Computed values

With r2SCAN, we obtain for triclinic AgRhF6 (space group No. 2) a cell volume per atom of 13.4 Å³ per atom.
With r2SCAN, we obtain for MgIr2Al (space group P4/mmm) a compression modulus of 207 GPa.
With r2SCAN, we obtain for Ca2PtSi3 (space group P6/mmm) a Ca 3d contribution to N(EF) in states per eV per Ca atom of 0.19, a Pt 5d contribution to N(EF) in states per eV per Pt atom of 0.14 and a Si 3p contribution to N(EF) in states per eV per Si atom of 0.27.
With r2SCAN, we obtain for tetragonal Ca2PdPt3Sn4 (space group No. 115) a (ρλ)_max (worst transport axis) of 42.2 ×10⁻¹⁶ Ω m².
With r2SCAN, we obtain for hexagonal Sr3Ta6Si4O26 (space group No. 189) a r.m.s. amplitude of thermal vibration of O along the c-axis at T = 298 K of 0.090 Å and a square root of the mean-square displacement (MSD) of O along an axis normal to c at 298 K of 0.107 Å.
With r2SCAN, we obtain for rhombohedral ordered GeTe0.75Se0.25 (20-25) (space group No. 160) a surface energy of 0.21 J m-2.
Calculations on h-ZrRuP with r2SCAN yield a mean CLTE (1000 K) of 9.3 ppm/K and a mean CLTE (1300 K) of 9.3 ppm/K.
Measurements on PbHfO3 (Pbam) find a volume of 14.12 Å³/atom (diffraction). With PET-OMat-S (machine-learned potential), we obtain for PbHfO3 (space group R3c) a cell volume per atom of 14.4 Å³ per atom.
Calculations on VCoSi on 3C-SiC(001) with r2SCAN yield an interfacial energy of 2.62 J m-2.
Calculations on a terbium-for-cadmium substitution in rhombohedral ordered Mg0.5Cd0.5O (space group No. 166) (growth conditions giving the lowest defect formation energy) with r²SCAN with HSE06 band edges (remark: further charges may be stable) yield a defect formation energy at the valence band maximum (q = +1) of -2.07 eV and a defect formation energy at the valence band maximum (q = 0) of 0.84 eV.
With HSE06, we obtain for the nitrogen–sulfur complex (N_i–S_N) in wurtzite AlN (space group No. 186) a metastable ε(0/−1) − Ev of 5.27 eV and a metastable Ec − ε(0/−1) of 0.32 eV.
Calculations on rhombohedral V2Mo2O11 (space group No. 166) with HSE06 yield a calculated band gap Eg of 1.76 eV.
With r2SCAN, we obtain for tetragonal MgRhIr2B (space group No. 123) a calculated band gap Eg of 0.00 eV.
Calculations on the yttrium self-interstitial in hexagonal YF3 (space group No. 176) with r²SCAN with HSE06 band edges yield an emission FWHM at 300 K for hole capture in charge state +2 of 0.88 eV.
With r2SCAN, we obtain for Y2Mn2Si2C (space group C2/m) an elastic constant C46 of 4.1 GPa.
Calculations on orthorhombic Mn5Fe5Si6 (space group No. 38) with r2SCAN yield a modulus of rigidity (G) of 81 GPa.
With LDA (VWN), we obtain for tetragonal CsMgSb (space group No. 129) a calculated Eg^dir of 0.826 eV.
Calculations on tetragonal ordered Hf0.5Ti0.5Fe2Al (space group No. 123) (1/1 superlattice) with TASK (remark: doubtful) yield a net spin moment of 0.91 μ_B/atom.
With r2SCAN, we obtain for Nb6CoAl (space group Pm-3) a R(450 nm) of 62 %, a R(550 nm) of 64 %, a R(633 nm) of 68 % and a R(650 nm) of 68 %.
With r²SCAN+D3(BJ), we obtain for rhombohedral Sn2ZrSe6 (space group No. 148) a density of 5.591 g/cc, an average nearest-neighbor distance ⟨dNN⟩ of 2.710 Å, a unit-cell edge length a of 6.632 Å, a c of 18.77 Å and an average Zr-site bond length (6 nearest neighbors) of 2.722 Å.
Calculations on monoclinic Sr2YCoO5 (space group No. 12) with r²SCAN+U yield a density of 5.68 g/cc and a formation energy ΔEcp relative to the most competing phases of 27 meV/atom.
Calculations on ScW3B4 (space group Amm2) with r2SCAN yield a modulus of rigidity (G) of 214 GPa and a Young's modulus E of 517 GPa.
With r2SCAN, we obtain for triclinic ZnGa2SeS3 (space group No. 1) (for T = 600 K) a 50% quantile of the κL-weighted phonon frequency distribution for a 100 nm grain size of 55 cm^-1 and a 90% quantile of the κL-weighted phonon frequency distribution for a 100 nm grain size of 89 cm^-1.
Calculations on hole-type charge carriers in tetragonal ZnGa2SiAs4 (space group No. 121) with r²SCAN with spin–orbit coupling yield a S (300 K, doping 1e+18 cm⁻³) of 435 μV K⁻¹, a S (300 K, doping 1e+19 cm⁻³) of 251 μV K⁻¹, a S (300 K, doping 1e+20 cm⁻³) of 109 μV K⁻¹ and a S (300 K, doping 1e+21 cm⁻³) of 41 μV K⁻¹.
With HSE06+D3, we obtain for O1-NiO2 (space group P-3m1) (+3% shear strain between [11-20] and [0001]) a frequency of the lowest Γ-point optical mode (negative values denote imaginary frequencies) of 574.4 cm^-1.
Calculations on the inner-shell 3d electrons of Ba atoms in triclinic Ba6Nb5S17 (space group No. 1) (reference: barium, in space group 229) with r2SCAN yield a core-electron binding energy (CEBE) measured from the VB top of 780.83 eV, a XPS chemical shift of 0.33 eV, a ΔBE (initial-state contribution) of -0.97 eV and a final-state contribution to the core-level shift of 1.31 eV.
With r²SCAN+rVV10, we obtain for cubic LaRh4Bi12 (space group No. 204) (remark: metallic, and in good metals electrons carry most of the heat) a ratio of bulk to shear moduli (K/G) of 2.57, a speed of longitudinal sound waves of 3.35 km/s, a transverse wave speed cT of 1.70 km/s, an average sound velocity of 1.90 km/s, a ΘD of 188 K and a minimum lattice thermal conductivity of 0.42 W/m·K.
With r2SCAN, we obtain for the (100) surface of MnNi2Al3 (space group P4/mmm) (ending in MnNi2 over 3 Al and, on the other side, ending in 3 Al over MnNi2) a mean specific surface energy of 2.31 J m-2 and a half the trace of the mean surface stress tensor (tensile positive) of 2.2 N/m.
Calculations on MoIr5 (space group Cmmm) (at 16 GPa) with PBEsol yield a cell volume per atom of 13.6 Å³ per atom.
Calculations on monoclinic CuWO3F2 (space group No. 11) with r²SCAN+U yield a compression modulus of 84 GPa.
With HSE06, we obtain for the (11-1) surface of Be2Sn2AsP3 (space group C2) (ending in P over Be, from the bulk band edges) a surface ionization energy of 5.40 eV.
Calculations on trigonal Ir3Ge2 (space group No. 164) with PET-OMat-S (machine-learned potential) yield a cell volume per atom of 15.7 Å³ per atom.